Calculated properties

MgYSn<sub>2</sub> (I4/mmm); DFT-PBEsol; C13 42.33 GPa; C33 116.2 GPa; C44 35.04 GPa; direction-averaged ω<sub>p</sub> 5.260 eV; Drude ħω_p (ab-plane component) 5.366 eV; unscreened plasma frequency along c 5.041 eV
SrLaMgRuO₆ (Pc, No. 7); r2SCAN and HSE06; maximum thickness-shear electromechanical coupling coefficient k² 0.4 %; largest thin-film piezoelectric coefficient e<sub>31</sub>,f 0.32 C/m2; (e<sub>31</sub>,f²/ε)_max 0.56 GPa
MnHfO4 (P2/c), at 300 K; r2SCAN+U; phonon thermal conductivity 4.2 W/m·K; isotopically pure lattice thermal conductivity 4.2 W/m·K; phonon thermal conductivity κ<sub>ph</sub> in grains of size 100 nm 3.6 W/m·K; phonon thermal diffusivity 1.4 mm²/s; volumetric specific heat at constant volume 2.93 MJ/(m³ K); mode-heat-capacity-weighted average anharmonic linewidth as a percentage of frequency 2.2
wurtzite-derived Mg<sub>2</sub>PN<sub>3</sub>, +1.5% axial strain in the [001] direction; LAK; calculated band-gap energy 4.67 eV [expt.: unstrained Mg2PN3 (Cmc21): band gap 5.0 eV (powder, diffuse reflectance)]
Ca<sub>4</sub>As<sub>2</sub>BrI (R-3m), sheared by +3% between the [11-20] and [1-100] axes; DFT-PBEsol; lowest Γ-point phonon frequency excluding acoustic modes (imaginary reported as negative) 42.14 cm-1; direction-averaged optical dielectric constant 6.416; n<sub>∞</sub> (orientational average) 2.533
Ca<sub>3</sub>Ni<sub>2</sub>Sn<sub>7</sub> (Cmmm); DFT-r2SCAN; σ<sub>abs</sub>/V for a small spherical nanoparticle in water at λ = 400–700 nm 15 μm²/μm³; σ<sub>abs</sub>/V for a small spherical nanoparticle in water at λ = 700–1350 nm 5.7 μm²/μm³
SrAu<sub>11</sub>Ge (C2/m); DFT-r2SCAN; ħω_p 4.59 eV; root mean square (RMS) electron velocity on the Fermi surface 7.44 ×10⁵ m/s; ρ·λ 18.4 ×10⁻¹⁶ Ω m²; lowest Drude plasma frequency 4.28 eV; maximum plasma frequency 5.02 eV; ρ × λ (best axis) 16.1 ×10⁻¹⁶ Ω m²
(C3H6O)(Br2) (C2/c); r2SCAN+rVV10; mean atomic volume 12.8 Å³ per atom [expt.: volume 13.68 Å³/atom (110 K, diffraction)]
Pb<sub>2</sub>Ti<sub>3</sub>O<sub>8</sub> (C2/m), +1.5% biaxial (010) strain at constant perpendicular cell length; DFT-r2SCAN; lowest Γ-point phonon frequency excluding acoustic modes (imaginary reported as negative) 61.98 cm-1; direction-averaged optical dielectric constant 5.442; n<sub>∞</sub> (orientational average) 2.333
InAsSe<sub>3</sub> (Cmc2<sub>1</sub>), antisite Se on the In sublattice (Se<sub>In</sub>); r2SCAN+rVV10 with HSE06 band edges (remark: further charges may be stable); (+1/-1) transition level above the valence band 0.67 eV; (+1/-1) transition level below the conduction band 0.55 eV
MoO<sub>2</sub>Cl<sub>2</sub>·H<sub>2</sub>O (Pmn2<sub>1</sub>), hole carriers; r2SCAN + SOC; Seebeck coefficient at 300 K and a carrier concentration of 1e+18 cm⁻³ 765 μV/K; Seebeck coefficient at 300 K and a carrier concentration of 1e+19 cm⁻³ 567 μV/K; Seebeck coefficient at 300 K and a carrier concentration of 1e+20 cm⁻³ 371 μV/K; Seebeck coefficient at 300 K and a carrier concentration of 1e+21 cm⁻³ 187 μV/K
LiAcO<sub>2</sub> (Cmcm); DFT-r2SCAN; electron mass parallel to the a-axis 0.42 mₑ; m<sub>e</sub>* along b 0.62 mₑ; conduction-band effective mass along c 0.80 mₑ
zinc-blende InP (F-43m), Be on In's site next to C on P's site; DFT-HSE06 (remark: Be_In–C_P(+3) has rearranged away from the named sites); total magnetic moment in charge state +3 1 μB
Ba2Sr6PdPt (Fm-3m); DFT-r2SCAN; magnetization M 0.06 μB per atom
SrAgAlSb2 (P3m1); DFT-HSE06; mean atomic volume 28.7 Å³ per atom
NiInS<sub>2</sub> (Cc); DFT-r2SCAN; ħω_p 0.70 eV; root mean square (RMS) electron velocity on the Fermi surface 1.43 ×10⁵ m/s; ρ·λ 165 ×10⁻¹⁶ Ω m²; lowest Drude plasma frequency 0.58 eV; maximum plasma frequency 0.81 eV; ρ × λ (best axis) 131 ×10⁻¹⁶ Ω m²
Sr<sub>4</sub>Bi<sub>2</sub>O<sub>9</sub> (P2<sub>1</sub>/c), Sr vacancy (V<sub>Sr</sub>), position 4e, fractional coordinates 0.16, 0.0, 0.67, with the crystal's decomposition phases as atomic reservoirs; r2SCAN with HSE06 band edges; formation energy (charge +4, Fermi level at VBM) -0.55 eV; formation energy (charge +3, Fermi level at VBM) -0.16 eV; formation energy (charge +2, Fermi level at VBM) 0.87 eV; formation energy (charge +1, Fermi level at VBM) 2.08 eV; formation energy (charge -1, Fermi level at VBM) 5.84 eV; formation energy (charge -2, Fermi level at VBM) 6.24 eV
RbAgHgSe<sub>2</sub> (C2/m); r2SCAN+rVV10; calculated direct band gap 0.30 eV; bandgap calculated with spin–orbit coupling (SOC) 0.29 eV
Ni<sub>4</sub>CuAl<sub>3</sub> (P4/mmm); DFT-r2SCAN; ħω_p 5.68 eV; root mean square (RMS) electron velocity on the Fermi surface 5.57 ×10⁵ m/s; ρ·λ 8.88 ×10⁻¹⁶ Ω m²; lowest Drude plasma frequency 5.36 eV; maximum plasma frequency 5.83 eV; ρ × λ (best axis) 8.33 ×10⁻¹⁶ Ω m²
ordered MgTe<sub>0.75</sub>Se<sub>0.25</sub> (Pm-3m); r2SCAN-L; mean atomic volume 24.5 Å³ per atom
Ca<sub>4</sub>Ni<sub>4</sub>Ge<sub>3</sub> (Cmcm); DFT-r2SCAN; mean atoms-in-molecules (AIM) basin volume for Ca 14.5 Å3; mean atoms-in-molecules (AIM) basin volume for Ni 18.5 Å3; mean atoms-in-molecules (AIM) basin volume for Ge 26.4 Å3
film of C2/c SrAl<sub>4</sub>O<sub>7</sub>(001) on Fm-3m BaS(100); r2SCAN+rVV10; shortest interfacial contact distance 2.35 Å
film of P6<sub>3</sub>/m Nb<sub>3</sub>S<sub>4</sub>(10-10) on Pa-3 PtP<sub>2</sub>(110); r2SCAN+rVV10 (remark: this method failed a lab check: work of separation); work of separation 1.53 J/m^2
Tl<sub>2</sub>TaCl<sub>2</sub>Br<sub>4</sub> (C2/m); MACE-MPA-0 (machine-learned potential); mean atomic volume 32.7 Å³ per atom